Simulation summary

crystal, space group, case, method, atomic volume [Å^3/atom], expt.
Ni2FeNbO6, R3, -, r2SCAN+U, 10.5, -
BaAu2P4, Fddd, at 2 GPa, DFT-r2SCAN, 22.2, "BaAu2P4 (Fddd) at ambient pressure: volume 22.54 Å³/atom (293 K, diffraction)"
ZnAs2Cl2, R-3m, -, rev-vdW-DF2, 23.8, -
MgCa2F6, P-31m, -, PET-MAD-S 1.6+D3(BJ) (machine-learned potential), 13.3, -